First-principles data

Crystal; Symmetry; System; experiment; Functional; Remark; Result
PdCu6Ag; P4/mmm; -; -; r²SCAN; metallic, and in good metals electrons carry most of the heat; "bulk over shear modulus 2.78; longitudinal sound speed 4.85 km/s; transverse sound speed 2.39 km/s; mean sound speed 2.69 km/s; Debye temperature 343 K; minimum lattice thermal conductivity 0.99 W/(m K)"
PbGdCuSe3; Cmcm; -; -; r²SCAN+rVV10; -; sizes of spin moments (with spin-orbit coupling, Gd) 6.96 μB
Ag2InAl2; P4/mbm; -; -; r²SCAN; -; "mean Bader basin volume (Ag) 21.7 Å³; mean Bader basin volume (In) 22.6 Å³; mean Bader basin volume (Al) 14.3 Å³"
LaNiAs2; P4/nmm; -; -; r²SCAN; -; "reflectance (450 nm) 43 %; reflectance (550 nm) 48 %; reflectance (633 nm) 51 %; reflectance (650 nm) 52 %"
Ba2Mg3O5; Immm; -; -; PBEsol; -; "transverse speed of sound in a polycrystal 3.423 km/s; elastic Debye temperature 469.3 K"
1T-platinum ditelluride; -; -1% uniaxial strain along [11-20]; unstrained PtTe2 (P-3m1): volume = 24.43 Å³/atom (diffraction); optB86b-vdW; -; volume 25.0 Å³/atom
CaF2-type nickel disilicide; -; spin-orbit: if heavy; -; r²SCAN; -; resistivity at 300 K of a square wire 8 nm wide in r2SCAN, with any correction for spin-orbit coupling 23.1 μΩ cm
LiBaGdO3; Cmcm; -; -; HSE06; -; calculated band gap 4.41 eV
cubic BaZrO3(110) with a rhombohedral TlSbTe2(10-14) overlayer; -; -; -; r²SCAN+rVV10 with HSE06 band edges; -; "valence offset (film less substrate) 2.87 eV; conduction offset (film less substrate) -1.70 eV"
B2PN; P-4m2; -; -; AM05; -; hole mass (harmonic mean over directions) 0.265 m_e
ThFe4P12; Im-3; -; -; r²SCAN with spin–orbit coupling; The undoped crystal's own electrons and holes change the coefficient by 10 μV/K or more up to 10¹⁸ per cm³ at 900 K, and the second set's often at heavier doping and lower temperature too. Those values hang on the gap, and on giving electrons and holes the same relaxation time. r2SCAN usually makes a gap too narrow. HSE06 gives these bands a gap of 1.05 eV; "undoped carriers of each sign (600 K) 5.4e+16 per cm³; undoped carriers of each sign (900 K) 1.3e+18 per cm³"
La2Rh3ZnP4; P-4m2; -; -; r²SCAN; -; "field gradient Vzz (La) 1.98 ×10²¹ V/m²; field gradient's asymmetry (La) 0.85; quadrupole coupling size (La) 9.88 MHz; highest NQR line (La) 1.95 MHz; field gradient Vzz (Zn) -0.72 ×10²¹ V/m²; field gradient's asymmetry (Zn) 0.00"
La2Ir2Ga; C2/c; -; -; r²SCAN; -; "nearest neighbours (Ir–Ga) 2.61 Å; nearest neighbours (La–Ir) 2.97 Å"
LaAuO3; P2_1/m; -; -; optB88-vdW; -; hole mass (harmonic mean over directions) 2.100 m_e
ScZr2ZnN; P4/mmm; -; -; r²SCAN; -; calculated band gap 0.00 eV
BaY2Si2O7F2; P-1; -; -; r²SCAN; -; "rms displacement along one axis at 298 K (Ba) 0.084 Å; rms displacement along one axis at 298 K (Y) 0.068 Å; rms displacement along one axis at 298 K (Si) 0.065 Å; rms displacement along one axis at 298 K (O) 0.084 Å; rms displacement along one axis at 298 K (F) 0.111 Å"
monoclinic Sr2ScSbO6; -; at 300 K; -; r²SCAN; -; "cubic forces at classical thermal displacements percent of harmonic 14; four phonon percent of heat carrying phonons scattering 13; tunnelling percent of conductivity 15"
4H-ZnS; P63mc; -; ZnS (zincblende, F-43m): electronic permittivity = 5.35; r²SCANh; -; "electronic permittivity 5.17; lowest optical vibration at Γ 57 cm⁻¹; highest vibration at Γ, with the longitudinal shift 348 cm⁻¹"
ZrGa3; I4/mmm; -; -; r²SCAN; -; "shear modulus 82 GPa; Young's modulus 198 GPa"
Pd8Pt2Zn; C2/m; -; -; r²SCAN; -; "elastic constant (C11) 277 GPa; elastic constant (C12) 172 GPa; elastic constant (C13) 130 GPa; elastic constant (C22) 239 GPa; elastic constant (C23) 177 GPa; elastic constant (C33) 278 GPa"
Ca2RhNbO6; P2_1/c; -; -; HSE06; -; "electronic permittivity 5.38; refractive index 2.32; birefringence 0.039; reflectance below the gap 0.158; electronic polarisability 16.6 Å³ per formula unit"
Ag2ZnSnTe4; I-4; +2.25% biaxial strain in the (001) plane; -; r²SCAN; -; lowest optical phonon at the zone centre (negative if imaginary) 29.04 cm⁻¹
Ta4MoOSe9; R3m; -; -; r²SCAN+rVV10; -; "states at the Fermi level per eV per atom of its element (Ta 5d) 1.17; states at the Fermi level per eV per atom of its element (Mo 4d) 0.033; states at the Fermi level per eV per atom of its element (O 2p) 0.32; states at the Fermi level per eV per atom of its element (Se 4p) 0.12"
YRhTe; F-43m; -; -; r²SCAN; -; "calculated least direct gap 0.61 eV; calculated band gap with spin-orbit coupling 0.54 eV"